When In2Ge3Sb2 (space group #7) is calculated with r²SCAN+rVV10, the volume is 29.3 Å³/atom.
When C18H10Cl2O2S2 (space group #2) (+0.75% strain applied along the [100] axis) is calculated with r²SCAN+D3(BJ), the volume is 11.0 Å³/atom. Experimentally, unstrained C18H10Cl2O2S2 (P-1) has a volume of 11.20 Å³/atom (130 K, diffraction).
We ran SOGGA on La2O2ClBr (space group #99) and found that its volume is 19.6 Å³/atom.
We ran r²SCAN0 on Cs2HgCl4 (space group #62) and found that its volume is 36.6 Å³/atom. Measurements on Cs2HgCl4 (Pnma) find a volume of 35.38 Å³/atom (diffraction).
When C24H12Br6 (space group P-1) is calculated with rVV10, the volume is 13.8 Å³/atom.
We ran MACE-MPA-0 (machine-learned potential) on ScCa2TaO6 (space group #123) and found that its volume is 13.2 Å³/atom.
We ran DFT-LDA on orthorhombic I and found that its volume is 37.1 Å³/atom. Experiment gives I (Cmce) a volume of 42.63 Å³/atom (diffraction).
When Cu2Ga (space group Pnma) is calculated with r²SCAN, the volume is 12.5 Å³/atom.
We ran r²SCAN on GaAsO4 (space group #109) and found that its volume is 9.5 Å³/atom. In the lab, GaAsO4 (P3121) shows a volume of 13.63 Å³/atom (293 K, diffraction).
When ZnCdHg2SeTe3 (space group #25) is calculated with DFT-LDA, the volume is 30.0 Å³/atom.
When Na3MnNp2Se6 (space group #12) is calculated with r²SCAN+rVV10, the volume is 24.9 Å³/atom.
When LiCo6P4 (space group #187) is calculated with GGA-PBEsol, the volume is 10.8 Å³/atom.
When MoCo3Si4 (space group R3) is calculated with r²SCAN, the volume is 11.8 Å³/atom.
We ran SevenNet-0 (machine-learned potential) on YInS3 (space group #161) and found that its volume is 24.4 Å³/atom.
We ran r²SCAN on YSc2InN (space group #123) (-0.75% strain applied along the [110] axis) and found that its volume is 19.2 Å³/atom.
We ran GGA-PBEsol on ordered Sn0.5Si0.125Ge0.375 (space group #8) and found that its volume is 28.1 Å³/atom.